First-principles data

r2SCAN predicts that Th2N2S (space group P-3m1) (at 300 K) has a 50% quantile of the κ_L-weighted phonon frequency distribution of 64 1/cm and a 90% quantile of the κ_L-weighted phonon frequency distribution of 133 1/cm. r2SCAN+rVV10 gives HgBiAs (space group P3m1) a bare conduction-electron plasma energy E_p of 4.72 eV, a minimum unscreened plasma energy over polarizations of 4.44 eV, a lowest plasmon energy of 6.63 eV, a localised surface plasmon Q factor (−ε_1/ε_2) for 633 nm light of 0.21, a solar absorptance of an opaque sample of 34 % and a T_vis of a 10 nm film of 10 %. r2SCAN+U gives Sr2Fe2O5 (space group Ima2) an atomic volume of 13.6 Å^3/atom. Experimentally, it has a volume of 13.57 Å³/atom (diffraction). r2SCAN gives La3RhIn (space group C2/m) a net magnetization of 0.00 μB per atom. r2SCAN predicts that Ca2AuZn2P3 (space group P63/mmc) has an atomic volume of 19.9 Å^3/atom. BEEF-vdW predicts that Ce3Pd3Bi4 (space group I-43d) has a net magnetization of 0.00 μB per atom. r2SCAN predicts that PbMgCdO4 (space group Imma) has an electron effective mass along [001] of 0.22 m₀, an electron effective mass along a of 0.24 m₀ and a conduction-band effective mass along b of 0.26 m₀. r2SCAN+rVV10 predicts that NaBa7Bi3Te3 (space group R3) has an atomic volume of 41.1 Å^3/atom.